Computed values

r²SCAN gives intermetallic La2Pt3Al9 [C2/c] an elastic modulus c11 of 243 GPa, an elastic modulus c12 of 72.8 GPa, an elastic modulus c13 of 67.7 GPa, an elastic modulus c22 of 243 GPa, an elastic modulus c23 of 64.4 GPa and an elastic modulus c33 of 174 GPa.
r²SCAN predicts that c-zirconium(IV) nitride has a volume of 11.1 A^3/atom. When Zr3N4 (I-43d) is measured, the volume is 10.94 Å³/atom (diffraction).
r2SCAN+U gives strontium vanadium molybdenum oxide (SrVMoO6) [P1] an electron effective mass at 6° from [110] of 3.2 m0 and an electron effective mass at 7° from [1−10] of 6.5 m0.
LDA gives a neutral N vacancy (site 2 of 3) in B6N3P2As [P3m1] (48-atom cell) an electronic density of states near the Fermi level (within about 0.4 eV) of 0.081 states/eV per atom.
r²SCAN predicts that strontium gold silicide (Sr2AuSi) [Amm2] has an E_form of -0.61 eV per atom.
r²SCAN gives intermetallic CaIr2In9 [P6/mmm] a V_zz at the Ca nucleus of -0.32 ×10²¹ V/m², a η_Q(Ca) of 0.00, a Ca NQCC (absolute value) of 0.319 MHz and a max. NQR freq. (Ca) of 0.068 MHz.
r²SCAN predicts that lead chromium protactinium oxide (PbCrPaO6) [P312] has an E_form of -2.44 eV per atom.
HSE06 gives barium calcium iron fluoride (BaCaFeF7) [P2_1/c] a max. abs. magnetic moment per Fe atom (within atomic spheres) of 4.08 Bohr magnetons and a max. abs. magnetic moment per F atom (within atomic spheres) of 0.11 Bohr magnetons.